Computed values

formula; space group; theory; remark; result; measured
monoclinic K2Li2PaS4; C2/m, no. 12; r2SCAN; -; "energy above the hull (EAH) 9 meV/atom; cohesive energy of the solid 4.27 eV per atom; density ρ 3.50 g/cm³; formation enthalpy with spin-orbit coupling -1.704 eV per atom"; -
monoclinic Na2NpVO6; C2/m, no. 12; r2SCAN; -; "effective hole mass parallel to b 5.8 m_0; hole eff. mass (c direction) 6.0 m_0"; -
orthorhombic Ga3Al11; Immm, no. 71; r2SCAN; -; "bare intraband plasma frequency ħω_p 7.50 eV; minimum Drude plasma frequency over polarization directions 6.41 eV; lowest plasmon energy 14.79 eV; quasi-static Q_LSPR (−ε_1/ε_2) at 633 nm 1.3; solar-weighted absorptance of an optically thick sample 13 %; fraction of daylight transmitted by a 10-nm-thick film 8 %"; -
BeGeAs2; I-42d; r²SCAN+rVV10; -; calculated electronic band gap 0.88 eV; -
Ho13Cr5Sb6O42; P-1; r²SCAN+U; -; "density ρ 7.91 g/cm³; formation energy ΔE_cp relative to the most competing phases -3 meV/atom"; -
BiO2; R3m; HSE06; -; calculated electronic band gap 0.00 eV; BiO2 (C2/c): optical gap = 2.0 eV (at an unstated temperature)
orthorhombic Ca5Al2Bi6; Pbam, no. 55; r²SCAN, for the best-conducting or the mean polarisation; above a zero of ε1 at 0.72 eV that is too damped to count; first plasmon energy E_p (best-conducting or mean polarisation) 11.74 eV; -
Y6As2PS3; C2/m; r2SCAN; -; calculated electronic band gap 0.00 eV; -